r2SCAN+D3(BJ)-ATM predicts that ScSb3Se4Te2 (Pm, no. 6) has a calculated band-gap energy of 0.68 eV.

HSE06 predicts that KNaEuNbO5 (P4/nmm) has a calculated band-gap energy of 3.50 eV.

HSE12s predicts that a (11-20)-oriented PdNi2InSb surface (P3m1, no. 156) (film thickness 8.4 Å) has a calculated band-gap energy of 0.00 eV.

r²SCAN gives cerium oxytelluride (I4/mmm, no. 139) a calculated band-gap energy of 0.28 eV. As measured, it has an optical gap of 2.1 eV (roughly, at an unstated temperature, from a diffuse-reflectance Tauc plot, on a powder).

r2SCAN+rVV10 predicts that C10H6N4O4S2 (P21/c) has a calculated band-gap energy of 1.44 eV.

HSE06 gives Rb4SrCl6 (R-3c) a calculated band-gap energy of 6.40 eV.

HSE06 predicts that Zr2NiPtSn2 (Pm) has a calculated band-gap energy of 0.62 eV.

M05-2X gives AgCuIn2Se4 (I-4, no. 82) a calculated band-gap energy of 3.35 eV. Experimentally, AgCuIn2Se4 (alloy, I-42d) has a band gap of 1.14 eV (film, optical absorption).

HISS+SOC predicts that In3GaP2Sb2 (Cm, no. 8) has a calculated band-gap energy of 0.36 eV.

HSE06 gives C15H10BBrF2N2 (P-1, no. 2) a calculated band-gap energy of 2.27 eV.

r²SCAN gives BaNiZn2 (Cmcm, no. 63) a calculated band-gap energy of 0.00 eV.

r²SCAN predicts that TbNiGe (Pnma, no. 62) (remark: 4f levels left out) has a calculated band-gap energy of 0.00 eV.

PBEsol predicts that Hf2ZrTcO (P4/mmm) has a calculated band-gap energy of 0.00 eV.

r²SCAN predicts that TiV3S4 (P-3m1, no. 164) has a calculated band-gap energy of 0.11 eV.

HSE06 predicts that Bi4Pd6O19 (I23) has a calculated band-gap energy of 0.00 eV.

HSE06 gives NaLaSe2 (R-3m, no. 166) a calculated band-gap energy of 2.81 eV.

LDA predicts that a 2D form of MnS6F2 (C2/m, no. 12) (2L) (remark: not the ground state) has a calculated band-gap energy of 0.77 eV.

HSE06 predicts that a (010)-oriented Ti3VC2N2 surface (Cm, no. 8) (film thickness 7.4 Å) has a calculated band-gap energy of 0.00 eV.

r2SCAN+U gives sillenite-type Bi12VO20 a calculated band-gap energy of 0.00 eV.

HSE06 gives Ca2ScUS6 (P21/c) a calculated band-gap energy of 2.48 eV.

r²SCAN gives Ba3Co(CN)3 (P63/m) a calculated band-gap energy of 0.79 eV.

HSE06 gives dimanganese diphosphate (P2_1/c, no. 14) a calculated band-gap energy of 5.14 eV.

HSE06 predicts that a chemically disordered alloy of AgIn0.75Al0.25Te2 (I-42d, no. 122) has a calculated band-gap energy of 1.21 eV.

HSE06+D3(BJ) predicts that La4Te3SeCl4 (Fmm2) has a calculated band-gap energy of 2.68 eV.

r²SCAN predicts that Pd4BiAs (P21/m) has a calculated band-gap energy of 0.00 eV.

DD-PBE0 gives MgSnAs2O8 (C2/m, no. 12) (fixed MgSnP2O8 cell) a calculated band-gap energy of 5.05 eV.

r2SCAN-L predicts that Lu2SnSe (R-3m, no. 166) has a calculated band-gap energy of 0.00 eV.

HSE06 gives BaCo2Ge2 (I4/mmm, no. 139) a calculated band-gap energy of 0.00 eV.

r²SCAN predicts that Hf2Ni3Al9 (C2/c) has a calculated band-gap energy of 0.00 eV.

HSE06 gives Ba3Ag2Zn2P4 (P-3m1, no. 164) a calculated band-gap energy of 0.08 eV.

HSE06 predicts that Ca10V6O25 (P-3) has a calculated band-gap energy of 4.00 eV.

HSE06 gives RbKSnSi3As6 (C2/c) a calculated band-gap energy of 1.16 eV.